Calculated properties

In the lab, CuAlO2 (R-3m) shows a bulk modulus of 200 GPa (high-pressure X-ray diffraction).
Task: estimate the r2SCAN+U result for delafossite CuAlO₂ (R3̄m).
Answer: K_0 185 GPa

Q: What does r2SCAN give for CaLaNi₁₀ (Pmmm)?
A: The mean Bader charge on calcium atoms is 1.36 e, the mean Bader charge on lanthanum atoms is 1.44 e and the mean Bader charge on nickel atoms is -0.28 e.

Task: estimate the r2SCAN+rVV10 result for glassy B/P-doped SiO₂ (11 cation % B and 6 cation % P) (remark: a learned potential made the glass).
Answer: mass per unit volume 2.194 g/cm³, tensile modulus 57.888 GPa, avg. CN of cations 3.892, mean nearest-neighbour bond distance 1.596 Å and formation energy E_f -2.868 eV atom⁻¹

Task: estimate the r2SCAN+rVV10 result for Ag₂Be₂SnS₅ (P2₁).
Answer: volume per atom 19 A^3/atom